Computed values

formula & space group & system & measured & theory & remark & result \\
\hline
tetragonal ordered Mg0.5Cd0.5PtIn & P-4m2 & +2% biaxial strain in the (001) plane & - & r2SCAN & - & softest optical mode frequency at q = 0 (negative if unstable) 71.49 1/cm \\
orthorhombic VLiN2 & Pna21 & - & - & r2SCAN & - & hole effective mass along the c axis 1.1 mₑ; hole effective mass along [010] 1.4 mₑ; effective mass of holes in the a direction 4.6 mₑ \\
ZnIn2VO6 & P1 & at 600 K & - & r²SCAN+U & - & median mean free path (MFP) of heat-conducting phonons 22 nm; median group velocity vg of the heat carriers 3.0 km s⁻¹; τ_median of heat-conducting phonons 6.3 ps \\
triclinic KSnSO4F & P-1 & - & - & r2SCAN & - & C24 6.1 GPa; C25 -1.3 GPa; C26 -13.5 GPa; C34 -0.4 GPa; C35 2.9 GPa; C36 4.5 GPa \\
Sn2Si2CGe3 & Amm2 & at 4 GPa & - & r2SCAN & - & maximum first-shell Ge–neighbour separation r_max 2.562 Å; ΔV/V -4.613 % \\
cubic Pt2Pr & Fd-3m & - & volume 19.09 Å³/atom (diffraction) & r2SCAN & - & V/N 19.7 A^3/atom \\
In2HfO5 & P21/c & - & - & PET-MAD, harmonic, on a structure that the potential relaxed and DFT didn't & - & lowest Γ-point optical phonon frequency from a machine-learned potential (negative if imaginary) 46 1/cm; highest zone-centre mode wavenumber from an ML force field neglecting LO/TO splitting 751 1/cm; minimum phonon frequency over cell-doubling q-points with a machine-learned interatomic potential (negative values denote imaginary frequencies) 23 1/cm; largest imaginary phonon frequency from a machine-learning potential (given as negative, 0 if none) 0 1/cm; highest phonon wavenumber calculated with a machine-learning force field 751 1/cm; mean phonon frequency ⟨ω⟩ (MLIP) 335 1/cm \\
InF3 (0001) with a hexagonal Co (0001) overlayer & - & - & - & r²SCAN+rVV10 & - & smallest cross-interface atomic separation 2.01 Å; interface dipole -0.747 eV \\
orthorhombic GaV & Cmcm & - & - & LDA & - & softest optical mode frequency at q = 0 (negative if unstable) 29.60 1/cm \\
monoclinic YSrBS4 & P21/m & - & - & r2SCAN & - & hole effective mass along [010] 0.33 mₑ; hole effective mass at 29° from the normal to the ab plane 2.0 mₑ; valence-band hole effective mass at an angle of 29° to a 3.5 mₑ \\
α-silicon nitride & - & Al interstitial & - & HSE06 & further charges may be stable & ε(3+/2+) − Ev 1.84 eV; Ec − ε(3+/2+) 4.30 eV; ε(2+/+) − Ev 2.37 eV; Ec − ε(2+/+) 3.76 eV \\
orthorhombic ScMnBa2Te5 & Cmc21 & at 300 K & - & r²SCAN+rVV10 & - & cutoff frequency for 50% of the phonon heat transport in 100 nm grains 32 1/cm; cutoff frequency for 90% of the phonon heat transport in 100 nm grains 85 1/cm \\